DFT results

At the GFN1-xTB (tight binding) level, 3C-carborundum (under uniaxial strain of +3% in the [111] direction) shows a mean atomic volume of 12 A^3/atom. Experiment gives unstrained SiC (F-43m) a volume of 10.35 Å³/atom (diffraction). At the GGA-PBEsol level, LiLuO2 (I41/amd) shows a mean atomic volume of 12 A^3/atom. At the r2SCAN+rVV10 level, BiAuBr6 (P42/m) shows a mean atomic volume of 31 A^3/atom. Measurements on BiAuBr6 (P-1) find a volume of 31.30 Å³/atom (diffraction). According to r²SCAN, Ge1 Hf1 Ir1 (Pnma) has a mean atomic volume of 16 A^3/atom. According to r²SCAN, Cu1 H5 Na2 Sr1 (I4/mcm) has a mean atomic volume of 12 A^3/atom. At the r²SCAN level, Br2 Cs1 F1 Fe1 (I4/mmm) shows a mean atomic volume of 39 A^3/atom. At the r²SCAN level, antifluorite Rb2S (Fm-3m) (+0.75% uniaxial strain along [001]) shows a mean atomic volume of 39 A^3/atom. Measurements on unstrained Rb2S (Fm-3m) find a volume of 37.31 Å³/atom (diffraction). According to r²SCAN, Bi1 O4 Th1 Y2 (P4/mmm) has a mean atomic volume of 18 A^3/atom. At the rev-vdW-DF2 level, Ge7 Sb2 Se10 (Cm) shows a mean atomic volume of 24 A^3/atom. According to r²SCAN, UPd2Pb (Fm-3m) has a mean atomic volume of 21 A^3/atom. According to GGA-PBEsol, Rb2Sb2Al2O7 (P-3m1) has a mean atomic volume of 18 A^3/atom. According to r2SCAN+rVV10, La3 Sn1 (Pm3̄m) has a mean atomic volume of 31 A^3/atom. Measurements on it find a volume of 33.65 Å³/atom (diffraction). At the GGA-PBE level, Ag1 Al1 Cu1 Nb1 (P4mm) shows a mean atomic volume of 16 A^3/atom. According to rSCAN, Ba1 Zn1 (Pm3̄m) has a mean atomic volume of 34 A^3/atom. At the HSE level, Hf2 N1 Nb1 O5 (Pc) shows a mean atomic volume of 11 A^3/atom. At the GGA-PBEsol level, GaB2N2P (I-4m2) (+3.6% biaxial strain in the (001) plane) shows a mean atomic volume of 10 A^3/atom.